Simulation summary

hybrid DFT (HSE06) predicts that Ag3H2F (space group Immm) (at 1.5 GPa) has a lowest optical phonon at the zone centre (negative if imaginary) of -120.9 cm⁻¹.
PET-OMAD-S (machine-learned potential) gives CdSiP2 (space group #122) (uniaxially strained by +1.5% along [100]) a lowest optical phonon at the zone centre (negative if imaginary) of 62.36 cm⁻¹.
rVV10 gives AtBr3 (space group #36) (using the AtCl3 cell parameters) a lowest optical phonon at the zone centre (negative if imaginary) of 21.81 cm⁻¹.
DFT-PBEsol gives the magnesium nickel silicide MgNi2Si2 (space group #139) a lowest optical phonon at the zone centre (negative if imaginary) of 152.2 cm⁻¹, a resistivity from phonons at 300 K (in the basal plane) of 16.12 μΩ cm, a resistivity from phonons at 300 K (along c) of 14.74 μΩ cm, an electron-phonon coupling constant λ of 0.415 and an electrons' mean free path at 300 K of 7.112 nm.
MACE-MPA-0 (machine-learned potential) gives the yttrium scandium aluminum nitride YSc5AlN7 (space group #160) (uniaxially strained by -3% along [1-100]) a lowest optical phonon at the zone centre (negative if imaginary) of 85.00 cm⁻¹.
Experiment gives KNbO3 (orthorhombic, Amm2) a thermal conductivity of 4 W/(m K). DFT-PBEsol predicts that rhombohedral perovskite KNbO3 has a lowest optical phonon at the zone centre (negative if imaginary) of 179.4 cm⁻¹, a mean lattice thermal conductivity at 300 K of 8.808 W/(m K), a lattice thermal conductivity across the c axis at 300 K of 9.122 W/(m K), a lattice thermal conductivity along the c axis at 300 K of 8.181 W/(m K) and a mean lattice thermal conductivity at 300 K with a single isotope of each element of 8.858 W/(m K).
DFT-PBEsol gives the barium rhodium antimonide BaRh2Sb2 (space group #139) a lowest optical phonon at the zone centre (negative if imaginary) of 81.87 cm⁻¹.
Experiment gives BaY2O4 (Pnma) a thermal conductivity of 3.9 W/(m K) (polycrystal, 88% dense, 298 K, laser flash with Neumann-Kopp heat capacity). DFT (r2SCAN) gives BaY2O4 (space group Fd-3m) a lowest optical phonon at the zone centre (negative if imaginary) of 111.0 cm⁻¹, a mean lattice thermal conductivity at 300 K of 9.139 W/(m K) and a mean lattice thermal conductivity at 300 K with a single isotope of each element of 9.158 W/(m K).
PET-OMat-S (machine-learned potential) gives RbCN (space group #160) a lowest optical phonon at the zone centre (negative if imaginary) of 88.18 cm⁻¹.
DFT-PBEsol gives MgLa2HfO6 (space group R-3) a lowest optical phonon at the zone centre (negative if imaginary) of -61.52 cm⁻¹, a mean electronic relative permittivity of 4.750, a long-wavelength refractive index (mean over directions) of 2.179 and a birefringence (extraordinary less ordinary index) of -0.102.
PET-OMAD-S (machine-learned potential) gives Zr2Ta2SiGe (space group #74) ((001) plane strained biaxially by +1%) a lowest optical phonon at the zone centre (negative if imaginary) of 50.03 cm⁻¹.
DFT-PBEsol gives the manganese indium phosphide Mn2InP2 (space group #65) (remark: not the ground state) a lowest optical phonon at the zone centre (negative if imaginary) of -35.46 cm⁻¹.
DFT (r2SCAN) predicts that Sr3SSe2 (space group #164) (uniaxially strained by -0.5% along [1-100]) has a lowest optical phonon at the zone centre (negative if imaginary) of 79.56 cm⁻¹.
SevenNet-l3i5 (machine-learned potential) predicts that the zirconium titanium platinum oxide ZrTi2PtO (space group #140) has a lowest optical phonon at the zone centre (negative if imaginary) of -30.91 cm⁻¹.
EAM (force field) gives the Ta-Ag-Au compound Ta10AgAu (space group #12) (remark: doubtful: it relaxed to a cell whose proportions differ from the given one's by over 8%) a lowest optical phonon at the zone centre (negative if imaginary) of 57.60 cm⁻¹.
r²SCAN+rVV10 predicts that MnAsS4 (space group #12) has a lowest optical phonon at the zone centre (negative if imaginary) of 130.5 cm⁻¹.
DFT-PBEsol gives Sn5SSeTe3 (space group #8) a lowest optical phonon at the zone centre (negative if imaginary) of 25.32 cm⁻¹.
DFT-PBEsol predicts that the copper tin arsenide Cu4SnAs10 (space group #160) has a lowest optical phonon at the zone centre (negative if imaginary) of 38.39 cm⁻¹.
DFT-PBEsol gives the magnesium calcium telluride MgCaTe2 (space group #123) a lowest optical phonon at the zone centre (negative if imaginary) of 40.27 cm⁻¹.
DFT-PBEsol gives the Ba-Ag compound BaAg2 (space group #191) a lowest optical phonon at the zone centre (negative if imaginary) of 68.30 cm⁻¹.
DFT (r2SCAN) gives GaAlN2 (space group P4/nmm) (+3% shear strain between [110] and [001]) a lowest optical phonon at the zone centre (negative if imaginary) of 170.8 cm⁻¹, a mean lattice thermal conductivity at 300 K of 19.40 W/(m K), a lattice thermal conductivity across the c axis at 300 K of 21.86 W/(m K), a lattice thermal conductivity along the c axis at 300 K of 14.47 W/(m K) and a mean lattice thermal conductivity at 300 K with a single isotope of each element of 19.50 W/(m K).
DFT-PBEsol gives the potassium lithium hafnium selenide K2Li2HfSe4 (space group #12) a lowest optical phonon at the zone centre (negative if imaginary) of 57.63 cm⁻¹.
hybrid DFT (HSE06) gives Mg4La2AlInO2 (space group #139) a lowest optical phonon at the zone centre (negative if imaginary) of -63.28 cm⁻¹.
MACE-MPA-0 (machine-learned potential) predicts that HgCd3S2Se2 (space group #25) has a lowest optical phonon at the zone centre (negative if imaginary) of 22.16 cm⁻¹.
PET-OMat-S (machine-learned potential) gives the Pd-Ag compound Pd5Ag3 (space group #65) a lowest optical phonon at the zone centre (negative if imaginary) of 80.53 cm⁻¹.
hybrid DFT (HSE06) predicts that YNiB2 (space group Amm2) (+0.75% uniaxial strain along [100]) has a lowest optical phonon at the zone centre (negative if imaginary) of 142.6 cm⁻¹.
DFT-PBEsol predicts that In3Si2Bi2 (space group #12) has a lowest optical phonon at the zone centre (negative if imaginary) of 24.11 cm⁻¹.
EAM (force field) predicts that TaCo2Al (space group Fm-3m) (-1.5% biaxial strain in the (001) plane) has a lowest optical phonon at the zone centre (negative if imaginary) of 177.5 cm⁻¹.
r²SCAN+D3(BJ) predicts that HfSnSe2Te2 (space group #12) (+2% biaxial strain in (100), no Poisson relaxation) (remark: doubtful: it relaxed to a cell whose proportions differ from the given one's by over 8%) has a lowest optical phonon at the zone centre (negative if imaginary) of 29.85 cm⁻¹.
GFN1-xTB (tight binding) predicts that InAlGa2P4 (space group Amm2) has a lowest optical phonon at the zone centre (negative if imaginary) of 55.83 cm⁻¹.
PET-OMAD-S (machine-learned potential) predicts that the potassium gold phosphide K2AuP (space group #63) has a lowest optical phonon at the zone centre (negative if imaginary) of 44.84 cm⁻¹.
PET-OMat-S (machine-learned potential) predicts that In3GaPAs3 (space group #38) has a lowest optical phonon at the zone centre (negative if imaginary) of 36.16 cm⁻¹.